First-principles data

PET-OMat-S (machine-learned potential) predicts that CGeSZn (P3m1) has a volume of 15.6 Å³ per atom.
DFT (r2SCAN) gives P2S4Se (I-4) a bulk modulus of 14 GPa.
r2SCAN+rVV10 predicts that CdClSb (Ima2) has a hole mass (along c) of 0.14 m_e, a hole mass (along b) of 0.31 m_e and a hole mass (along a) of 1.8 m_e.
r2SCAN0 predicts that calcium metavanadate (P-31m) has a calculated band gap of 4.06 eV.
DFT (r2SCAN) predicts that the (100) facet of AgF4Hg (I4/mcm) has a surface ionization energy of 7.67 eV.
r2SCAN+D3(BJ) predicts that C7H5F2NO (P2_1) (under an applied pressure of 4 GPa) has a lattice constant a of 4.258 Å, a lattice constant b of 8.223 Å, a lattice constant c of 7.583 Å, a density of 1.975 g/cm³, a mean distance to the nearest neighbour of 1.168 Å and a shortest distance from F to its first shell of neighbours of 1.343 Å. In the lab, C7H5F2NO (P21) shows a = 4.468, b = 8.486, c = 8.881 Å (single crystal, 123 K, single-crystal X-ray diffraction, on the paper's own axes).
DFT (r2SCAN) predicts that Br2Nb2SSe (Imm2) has an energy above hull of 13 meV/atom, a cohesive energy of 4.68 eV/atom and a density of 5.38 g/cm³.
r2SCAN+rVV10 predicts that Rb3KNp2Te6 (C2/m) has a mean Bader basin volume (Rb) of 30.8 Å³, a mean Bader basin volume (K) of 21.8 Å³, a mean Bader basin volume (Np) of 23.0 Å³ and a mean Bader basin volume (Te) of 52.4 Å³.